Simulation summary

According to r²SCAN+U, monoclinic LiFeGe2O6 (space group C2/c) has a magnetic moment of 0.00 μB/atom. According to r²SCAN+rVV10, orthorhombic Rb3NaTe2 (space group Ibam) has a field gradient Vzz (Na) of 0.23 ×10²¹ V/m², a field gradient's asymmetry (Na) of 0.75, a quadrupole coupling size (Na) of 0.585 MHz, a highest NQR line (Na) of 0.318 MHz, a field gradient Vzz (Te) of 6.68 ×10²¹ V/m² and a field gradient's asymmetry (Te) of 0.65. According to r2SCAN meta-GGA, hexagonal NbNiCu (space group P-6m2) has a states at the Fermi level per eV per atom of its element (Nb 4d) of 1.03, a states at the Fermi level per eV per atom of its element (Ni 3d) of 0.77 and a states at the Fermi level per eV per atom of its element (Cu 3d) of 0.11. According to r2SCAN meta-GGA, cubic Tl2YPuO6 (space group Fm-3m) has a calculated least direct gap of 0.98 eV and a calculated band gap with spin-orbit coupling of 0.65 eV. According to HSE06+D3, monoclinic seleninyl difluoride (space group P21/m) has a volume of 17.1 Å³/atom. Measurements on SeOF2 (Pca21) find a volume of 16.44 Å³/atom (diffraction). According to r2SCAN meta-GGA, cubic Pd3Cd7 (space group Im-3m) (on the lattice of Pd3Ga7) has a mean distance to the nearest neighbour of 2.582 Å and a mean distance from the Cd site to its first shell of neighbours of 2.678 Å. At the r²SCAN+rVV10 with HSE06 band edges level, the LaScO3(100)/SiGe(110) heterointerface shows a valence offset (film less substrate) of -3.87 eV and a conduction offset (film less substrate) of 0.96 eV. At the r2SCAN meta-GGA level, monoclinic PtAsP (space group P21/c) shows a permittivity at 633 nm (ε1) of 24 and a permittivity at 633 nm (ε2) of 20.